In the laboratory, Ni2GeO4 (Fd-3m, 56 atoms per cell, powder XRD) shows a unit cell volume of 555 Å³.